Q: What does a hybrid's calculation of manganese's light (HSE06 ΔSCF on r²SCAN+U's structure, scaled to measurement) give for monoclinic Ca<sub>4</sub>YO(BO<sub>3</sub>)<sub>3</sub> (yttrium calcium oxoborate) in Cm, #8?
A: The luminescence energy of divalent manganese is 2.071 eV.

Q: What does a hybrid's calculation of manganese's light (HSE06 ΔSCF on r²SCAN+U's structure, scaled to measurement) give for double perovskite MgBa<sub>2</sub>TeO<sub>6</sub>?
A: The luminescence energy of divalent manganese is 2.227 eV.

Task: estimate the a hybrid's calculation of manganese's light (HSE06 ΔSCF on r²SCAN+U's structure, scaled to measurement) result for rhombohedral MgZrF<sub>6</sub> (magnesium hexafluorozirconate) in R-3, #148.
Answer: luminescence energy of divalent manganese 2.17 eV

Task: estimate the a hybrid's calculation of manganese's light (HSE06 ΔSCF on r²SCAN+U's structure, scaled to measurement) result for corundum-type Ta<sub>2</sub>Mg<sub>4</sub>O<sub>9</sub> in P-3c1, #165.
Answer: luminescence energy of divalent manganese 1.65 eV

Q: What does a hybrid's calculation of manganese's light (HSE06 ΔSCF on r²SCAN+U's structure, scaled to measurement) give for MgNb2O6 in Pbcn?
A: The luminescence energy of divalent manganese is 1.728 eV.

Task: estimate the a hybrid's calculation of manganese's light (HSE06 ΔSCF on r²SCAN+U's structure, scaled to measurement) result for Zn2SiS4 in I-42m.
Answer: luminescence energy of divalent manganese 1.998 eV

Task: estimate the a hybrid's calculation of manganese's light (HSE06 ΔSCF on r²SCAN+U's structure, scaled to measurement) result for TaZnMgLaO6 in P42/n, No. 86.
Answer: luminescence energy of divalent manganese 2.41 eV

Q: What does a hybrid's calculation of manganese's light (HSE06 ΔSCF on r²SCAN+U's structure, scaled to measurement) give for tetragonal Zn<sub>2</sub>Cs<sub>3</sub>F<sub>7</sub> in I4/mmm, #139?
A: The luminescence energy of divalent manganese is 2.2 eV.

Q: What does a hybrid's calculation of manganese's light (HSE06 ΔSCF on r²SCAN+U's structure, scaled to measurement) give for monoclinic CdSrB<sub>2</sub>O<sub>5</sub> in P2<sub>1</sub>/c, #14?
A: The luminescence energy of divalent manganese is 1.91 eV.

Task: estimate the a hybrid's calculation of manganese's light (HSE06 ΔSCF on r²SCAN+U's structure, scaled to measurement) result for SrCdB8O14 in Pm (ion: Mn2+, site: Cd).
Answer: luminescence energy of divalent manganese 2.42 eV

Q: What does a hybrid's calculation of manganese's light (HSE06 ΔSCF on r²SCAN+U's structure, scaled to measurement) give for monoclinic zinc tungstate?
A: The luminescence energy of divalent manganese is 1.732 eV.